First-principles data

formula, symmetry, system, method, result, experiment
LuH (lutetium monohydride), No. 164, -, DFT (r2SCAN), formation energy -0.52 eV per atom, -
InIr2La2, No. 65, -, DFT (r2SCAN), formation energy -0.72 eV per atom, -
KYS2, R-3m, -1.5% biaxial strain in the (0001) plane, PW91, volume 25.6 Å³ per atom, "unstrained KYS2 (R-3m): volume = 25.54 Å³/atom (293 K, diffraction)"
Na5O8Rh2Ru, No. 12, -, DFT (r2SCAN), calculated band gap 0.00 eV, -
F6LuRb3, No. 139, -, "r²SCAN, of the electrons alone, at long wavelengths", birefringence 0.026; refractive index 1.390, -
ZnSe (zinc monoselenide), -, -1% biaxial strain in the (111) plane, DFT-PBEsol, volume 22.0 Å³ per atom, unstrained ZnSe (F-43m): volume = 22.76 Å³/atom (diffraction)
Br3CrTeV, No. 26, -, r²SCAN+U+rVV10, largest atomic moment 3.29 μB; magnetisation 0.45 T; lead of parallel spins over the best other order 2 meV per magnetic atom, -
hexagonal zinc monosulfide, -, at 7.5 GPa, PET-OMAD-S (machine-learned potential), bulk modulus 109 GPa, ZnS (P63mc) at ambient pressure: bulk modulus = 76 GPa (single crystal)